Calculated properties

cubic BeS(110) covered by tetragonal TiAl(101) by r²SCAN+rVV10 → shortest interatomic distance across the interface 2.42 Å, interfacial dipole energy 0.23 eV
InPS₄ (space group I4̄), uniaxial strain ∥ [001]: +0.5% by HSE06 → calculated band-gap energy 3.5 eV [experiment: unstrained InPS4 (I-4): band gap 3.44 eV]
AgZnPS₄ (space group Pna2₁), (110) facet, S termination above AgS, from the bulk band edges by HSE06 → conduction band minimum below the vacuum level 3.8 eV
triclinic WO₃, hole transport by r²SCAN+SOC → S (600 K, doping 1e+18 cm⁻³) 819 μV K⁻¹, S (600 K, doping 1e+19 cm⁻³) 621 μV K⁻¹, S (600 K, doping 1e+20 cm⁻³) 423 μV K⁻¹, S (600 K, doping 1e+21 cm⁻³) 231 μV K⁻¹
SrTiPt₂Ga (space group I4̄m2), (001) biaxial strain, ε = -1% by HISS → lowest optical phonon frequency at Γ (imaginary shown as negative) 95.05 cm⁻¹
beta-Ga₂O₃ (space group C2/m), Cl_O–C_O pair by HSE06 (remark: C_O–Cl_O(+5) may not be converged; the host may rearrange around C_O–Cl_O(+5)) → complex binding energy for (C_O–Cl_O) (q = +5) from C_O (q = +4) + Cl_O (q = +1) (positive means attraction) -1.06 eV
V2AlC (space group R3m) by r2SCAN → median phonon energy weighted by contribution to the resistivity at 77 K 28 meV
monoclinic YNbO₄, point defect Bi_Nb, 1/4 substitution by DD-RSH-CAM → calculated width of the largest electronic gap close to EF 4.677 eV, calculated HOMO-LUMO energy gap ΔEHL 4.677 eV [experiment: undoped YNbO4 (monoclinic fergusonite, C2/c): band gap 4.55 eV (powder, UV-vis diffuse reflectance)]
BaPd₂As₂ (space group P2₁/m) by r2SCAN → zz component of the Ba electric-field-gradient tensor in its principal axis system -1.21 ×10²¹ V/m², ηQ(Ba) 0.37, absolute value of eQV_zz/h at the barium nucleus 6.92 MHz, highest nuclear quadrupole resonance frequency of barium 3.54 MHz
dehydroxylated pyrophyllite (Al2Si4O11) (space group P-1), -1.5% uniaxial strain along [010] by HSE06+D3(BJ) → calculated minimum direct band gap 6.177 eV, E(ε) − E(0) 1.414 meV/atom, uniaxial tensile stress (negative in compression) -2.345 GPa
H₆Si₂O (space group P2₁2₁2₁) by r²SCAN+rVV10 → distance to the convex hull 53 meV/atom, E_coh 3.40 eV/atom, density 1.23 g/cm³
Zr₂Ir₃Si (space group R3̄m) by r2SCAN → (ρλ)_max (worst transport axis) 16.4 ×10⁻¹⁶ Ω m²
SrPd₃AuIn (space group P6̄m2) by r2SCAN → zz component of the Sr electric-field-gradient tensor in its principal axis system 2.67 ×10²¹ V/m², ηQ(Sr) 0.00, absolute value of eQV_zz/h at the strontium nucleus 19.7 MHz, highest nuclear quadrupole resonance frequency of strontium 3.29 MHz, zz component of the Pd electric-field-gradient tensor in its principal axis system -7.99 ×10²¹ V/m²
MgCdSSe (space group Pmm2), at a pressure of 1 GPa by WC → calculated band-gap energy 1.5 eV
Al₂AsSe (space group P4/mmm), (001) facet by r2SCAN → surface energy σ 0.4 J m-2
BaSr₂O₃ (space group P3̄m1) by r2SCAN → B0 86 GPa
GaAlP₂ (space group R3m) by r2SCAN (remark: signs depend on the cell's orientation) → second-order NLO tensor element d33 28.0 pm/V, second-order NLO tensor element d22 -24.1 pm/V, second-order NLO tensor element d31 -16.7 pm/V
Cs₂AuZnO (space group P2₁/m) by HSE06 → calculated Eg (with SOC) 0.00 eV
Fe3Co2Ni3 (space group Immm) by r2SCAN → avg. Bader vol. (Fe) 10.6 Å^3, avg. Bader vol. (Co) 11.1 Å^3, avg. Bader vol. (Ni) 11.5 Å^3
Ta₄WMo (space group P4/mmm) by PBEsol → lowest optical phonon frequency at Γ (imaginary shown as negative) 47.55 cm⁻¹
CaMg₃ (space group P6₃/mmc) by r2SCAN → reflectance at a wavelength of 450 nm 76 %, reflectance at a wavelength of 550 nm 82 %, reflectance at a wavelength of 633 nm 82 %, reflectance at a wavelength of 650 nm 82 %
AgBiMo₂O₈ (space group I4̄), free carriers (electrons) by HSE06+SOC → S (300 K, doping 1e+18 cm⁻³) -602 μV K⁻¹, S (300 K, doping 1e+19 cm⁻³) -404 μV K⁻¹, S (300 K, doping 1e+20 cm⁻³) -215 μV K⁻¹, S (300 K, doping 1e+21 cm⁻³) -73 μV K⁻¹
Y₄NiSeS₂ (space group P2/m) by r2SCAN → DOS(EF) 0.53 per eV per atom
Pt2Ni3Si4 (space group P3m1) by AM05 → electronic DOS in a window of about ±0.2 eV centered on the Fermi energy 0.483 states/eV per atom